DFT results

Mg1 Zn3 Zr2 (P4/mmm); r2SCAN meta-GGA; abs. cross section per particle volume (small sphere in water, 400–700 nm): 13 μm²/μm³; abs. cross section per particle volume (small sphere in water, 700–1350 nm): 6.2 μm²/μm³
Pd6 Sc1 V1 (P4/mmm); r2SCAN meta-GGA; Vzz at the Sc nucleus: 0.30 ×10²¹ V/m²; scandium electric field gradient (EFG) asymmetry parameter: 0.00; magnitude of e²qQ/h at the Sc site: 1.60 MHz; highest-frequency Sc NQR line: 0.343 MHz; Vzz at the V nucleus: -1.83 ×10²¹ V/m²; vanadium electric field gradient (EFG) asymmetry parameter: 0.00
Ca8 N4 S1 (F-43m); r2SCAN meta-GGA; heat of formation: -1.10 eV per atom
Al1 As1 Cd1 Se1 (R3m), neutral V(Al) center, aluminum-rich environment; r2SCAN+rVV10 (remark: ends as Se on Al's site beside a vacancy of Se); defect formation energy: 4.36 eV
Bi1 Ca1 O6 Rh2 (R3); r2SCAN meta-GGA; single-crystal elastic constant C15: -4.4 GPa
In2 Mg3 S6 (R3); r2SCAN+rVV10; phonon contribution to the Helmholtz free energy (T = 50 K): 41 meV atom⁻¹; phonon contribution to the Helmholtz free energy (T = 100 K): 38 meV atom⁻¹; phonon contribution to the Helmholtz free energy (T = 200 K): 22 meV atom⁻¹; phonon contribution to the Helmholtz free energy (T = 298 K): -4 meV atom⁻¹; phonon contribution to the Helmholtz free energy (T = 600 K): -123 meV atom⁻¹; phonon contribution to the Helmholtz free energy (T = 1000 K): -340 meV atom⁻¹
a-Si0.63B0.37OxNy (N/(N+O) = 0.52); r2SCAN+rVV10 (remark: a learned potential made the glass); longitudinal sound velocity: 7.81 km s⁻¹; S-wave velocity: 4.51 km s⁻¹
Ruddlesden-Popper SrLa2Al2O7, Si(Al) center; r2SCAN with HSE06 band edges (remark: further charges may be stable); (0/+) charge transition level above the VBM: 4.35 eV; (0/+) charge transition level below the CBM: 0.02 eV
In2S3 (Cc); r2SCAN+rVV10; volume: 25.9 A^3/atom; vs experimental value: In2S3 (R-3c): volume = 21.83 Å³/atom (diffraction)
As1 Ni6 Sn1 (P4/mmm); r2SCAN meta-GGA; G: 77.0 GPa; E: 204 GPa; Poisson ratio (ν): 0.33; D_calc: 9.56 g/cm^3; modulus of hydrostatic compression: 196 GPa; elastic anisotropy index Aᵁ: 0.21
TaCu5Zn4 (P4/mmm); r2SCAN meta-GGA; ωp: 6.88 eV; root-mean-square Fermi velocity: 8.07 ×10⁵ m/s; product of electrical resistivity ρ and carrier mean free path λ: 8.98 ×10⁻¹⁶ Ω m²; lowest plasma frequency ωp: 5.32 eV; maximum Drude plasma frequency: 7.54 eV; resistivity–mean free path product along the best axis: 7.46 ×10⁻¹⁶ Ω m²
Au6 Pd1 Ti2 (C2/m); r2SCAN meta-GGA; Ti-projected spin moment magnitude from a calculation with spin-orbit coupling: 0.64 μB